Measured properties

| formula | unit cell volume [Å³], measured |
|---|---|
| H14C6SN8O10 (C2/c, 156 atoms per cell, 150 K, diffraction) | 1424 |
| KEuPO4 (Pnma, Z = 4, diffraction) | 394.7 |
| C2H5N9Te (P21/c, Z = 4, 200 K, diffraction) | 843.9 |
| GdNiAl4Ge2 (R-3m, hexagonal axes, 24 atoms per cell, 295 K, powder XRD) | 450.7 |
| CaFe2As2 (tetragonal ThCr2Si2-type, I4/mmm, 10 atoms per cell, 300 K, diffraction) | 175.1 |
| NbGa3 (I4/mmm, 8 atoms per cell, diffraction) | 125.5 |
| Y6FeSb2 (P-62m, 9 atoms per cell, diffraction) | 241.7 |
| Ba13Dy8Zn4Pt4O37 (I4/m, Z = 2, diffraction) | 1996 |
| Cu2In (NiAs type, P63/mmc, 6 atoms per cell, composition may deviate from nominal) | 82.74 |
| Sr2Pb (Pnma, Z = 4, diffraction) | 461.6 |
| Ba2NiMoO6 (Fm-3m, 40 atoms per cell, 295 K, neutron powder diffraction) | 519.9 |
| YPtBi (half-Heusler, F-43m, Z = 4, powder X-ray diffraction) | 294.1 |
| Tb2S3 (Pnma, 20 atoms per cell, X-ray diffraction) | 434.7 |
| Cr2N (hexagonal, P-31m, Z = 3) | 89.57 |
| MgGa2O4 (spinel, Fd-3m, 56 atoms per cell, polycrystal) | 567.7 |
| FeO (R-3m, hexagonal axes, Z = 3, 12 K, diffraction) | 60.22 |
| CuHOF (P21/c, Z = 4, diffraction) | 158 |
| C4H8PO3N3 (P21, 38 atoms per cell, 273 K, diffraction) | 374 |
| Ba2MgReO6 (Fm-3m, Z = 4, 295 K) | 527.6 |
| FeH10N3O14 (P-1, Z = 2, 100 K, diffraction) | 518.7 |
| Tl3VS4 (I-43m, Z = 2, diffraction) | 422.6 |
| LiMnO2 (Pmmn, Z = 2, diffraction) | 73.37 |
| CH (P-4n2, Z = 32, 35 K, diffraction) | 539.7 |
| Tm2S3 (α-corundum type, R-3c, hexagonal axes, Z = 6) | 723.4 |